First-principles data

Q: What does DFT (r2SCAN) give for NaLi3O4 in P1 (P1 order) (remark: doubtful: the cells may differ in a second way, such as a distortion that only some of them made, so their differences needn't come from the stated change)?
A: The calculated electronic band gap is 2.84 eV.

Q: What does DFT (r2SCAN) give for monoclinic AcLu<sub>3</sub>O<sub>6</sub> in Cm?
A: The calculated electronic band gap is 3.73 eV.

Q: What does DFT (r2SCAN) give for tetragonal Ti<sub>5</sub>Ru<sub>4</sub>Al in P4/mmm?
A: The calculated electronic band gap is 0.00 eV.

Q: What does hybrid DFT (HSE06) give for triclinic CsPuSiS<sub>4</sub> in P-1?
A: The calculated electronic band gap is 2.92 eV.

Q: What does DFT (PBEsol) give for tetragonal Au<sub>5</sub>Si<sub>3</sub> in P4/mmm?
A: The calculated electronic band gap is 0.00 eV.

Q: What does hybrid DFT (HSE06) give for cubic CaC<sub>2</sub> (calcium dicarbide) in Pa-3?
A: The calculated electronic band gap is 4.60 eV.

Q: What does HSE06@PBE give for rhombohedral Hf<sub>3</sub>Si<sub>3</sub>N<sub>8</sub> in R3 (+4.5% biaxial strain in the (0001) plane)?
A: The calculated electronic band gap is 3.78 eV.

As measured, Ga0.2In0.8N (alloy, P63mc) has a band gap of 0.98 eV (film, 10 K, photoluminescence).
Q: What does revPBE0 give for tetragonal ordered Ga<sub>0.2</sub>In<sub>0.8</sub>N in I-4m2?
A: The calculated electronic band gap is 1.40 eV.